Computed values

According to r2SCAN, W2TbLiO8 (No. 1) has a V/N of 12.3 A^3/atom.
According to MACE-MPA-0 (machine-learned potential), PtHf (No. 221) (at the lattice parameters of HfRu) has a stiffness matrix element C11 of 231.0 GPa, a stiffness matrix element C12 of 235.9 GPa and a stiffness matrix element C44 of 78.66 GPa.
According to PBE, AlB2-type zirconium diboride has a V/N of 10.3 A^3/atom. In the lab, it shows a volume of 10.18 Å³/atom (diffraction).
At the r2SCAN+rVV10 level, PtSrBr6 (No. 166) shows a DOS effective mass of electrons m_de of 1.91 m_0, a m*_e along the lightest axis of 0.28 m_0, an effective electron mass m_n* in the direction of largest mass of 0.33 m_0, an energy of the next band above the CBM at the same k-point, relative to the CBM of 0.00 eV, a density of states effective mass of holes m_dh of 1.88 m_0 and a hole effective mass in the lightest direction of 1.72 m_0.
According to HSE06, SnLu2BaO6 (No. 146) has a theoretical smallest valence-to-conduction band separation at the same k-point of 5.17 eV, a theoretical E_gap with SO coupling of 5.12 eV, a crystal density of 8.18 g cm⁻³ and an energy above the lowest-energy combination of other phases of 67 meV/atom.
According to r2SCAN+rVV10, silver pertechnetate (AgTcO4) (No. 141) has a crystal density of 4.98 g cm⁻³, an energy above the lowest-energy combination of other phases of 59 meV/atom and an E_coh of 4.72 eV atom⁻¹.
According to PBEsol, titanium mononitride (TiN) (No. 225) (at the lattice parameters of ScN) has a density of states within about 0.2 eV of the Fermi energy of 0.524 states/eV per atom, a mean Fermi velocity ⟨v_F⟩ of 5.980 10⁵ m/s, a G_Hill of 115.4 GPa, an E_Hill of 266.8 GPa, a stiffness matrix element C11 of 246.8 GPa and a stiffness matrix element C12 of 70.52 GPa. In the lab, unstrained TiN (Fm-3m) shows a shear modulus of 173 GPa (Brillouin scattering) and a Young's modulus of 350 GPa. In the lab, unstrained TiN (cubic, Fm-3m) shows a C11 of 625 GPa and a C12 of 171 GPa.
At the PBEsol level, Sb3AlP4 (No. 115) (remark: without LO-TO splitting) shows an ω_max(Γ) of 419 cm-1.
According to r2SCAN, orthorhombic barium orthosilicate (No. 62) has a net magnetization of 0.00 μ_B/atom.
According to vdW-DF3-opt2, WLiN2H2 (No. 156) has a crystal density of 6.93 g cm⁻³.
At the G₀W₀@r2SCAN level, GeP2 (Pbam) (start: r²SCAN) shows a minimum direct G0W0 band gap (r2SCAN starting point) of 2.03 eV and an energy difference between the lowest direct and fundamental quasiparticle gaps (G₀W₀, r²SCAN starting point) of 0.00 eV.
According to PBEsol, L12 Pt3Y has a density of states within about 0.2 eV of the Fermi energy of 0.712 states/eV per atom, a G_Hill of 87.57 GPa, an E_Hill of 228.7 GPa, a stiffness matrix element C11 of 283.6 GPa, a stiffness matrix element C12 of 152.8 GPa and a stiffness matrix element C44 of 106.5 GPa.
According to r2SCAN, TbMo6As2S6 (R-3) has a formation energy from the elements of -0.78 eV atom⁻¹.
At the PBE+D3(BJ) level, MoW3Se4Te4 (No. 6) shows a harmonic mean of the directional hole effective masses of 1.151 m_0.
At the r2SCAN+rVV10, for the best-conducting or the mean polarisation level, W3NbTe6Se2 (No. 25) shows a lowest plasmon energy (best-conducting or mean polarization) of 19.97 eV.
At the r2SCAN+rVV10 level, Ba2AsBr (No. 166) shows a crystal density of 4.69 g cm⁻³, an energy above the lowest-energy combination of other phases of -45 meV/atom and an E_coh of 4.14 eV atom⁻¹.